Values from experiment

composition & method & unit cell volume [Å³] \\
\hline
Cu3C4N20H12 (P-1, 78 atoms per cell, 296 K, diffraction) & experiment & 867.1 \\
Li3B5H2O10 (P41212, Z = 4, diffraction) & experiment & 683 \\
HfGa2Co (I4mm, Z = 20, diffraction) & experiment & 1213 \\
BaBPO5 (trigonal, P3121, 24 atoms per cell) & experiment & 310.1 \\
GdNi (Cmcm, Z = 4, 295 K) & experiment & 165.5 \\
NaCr2O4 (Pnma, 28 atoms per cell, 300 K, time-of-flight neutron powder diffraction) & experiment & 273.5 \\
TaCu3S4 (P-43m, 8 atoms per cell, powder) & experiment & 167.6 \\
BaTaS3 (P63/mmc, Z = 2, diffraction) & experiment & 233.1 \\
Sr3Li6Nb2O11 (Pmma, 44 atoms per cell, 298 K, diffraction) & experiment & 512.6 \\
LiNbO3 (R3c, hexagonal axes, 30 atoms per cell, single crystal, congruent composition, Li/Nb = 0.944) & experiment & 318.4 \\
Ga2Ge4Pb3O14 (P321, Z = 1, diffraction) & experiment & 306.6 \\
VPb2O2F5 (P-1, 20 atoms per cell, 100 K, diffraction) & experiment & 287.1 \\
Tl2Ba2CuO6 (tetragonal Tl-2201, I4/mmm, 22 atoms per cell, single crystal, as-grown, non-superconducting, single-crystal X-ray diffraction) & experiment & 345.4 \\
Al12Mo (cubic, Im-3, Z = 2) & experiment & 435.8 \\
CrReO4 (C2/m, Z = 4, diffraction) & experiment & 245.5 \\
La6Ge3I5 (C2/m, Z = 2, diffraction) & experiment & 1002 \\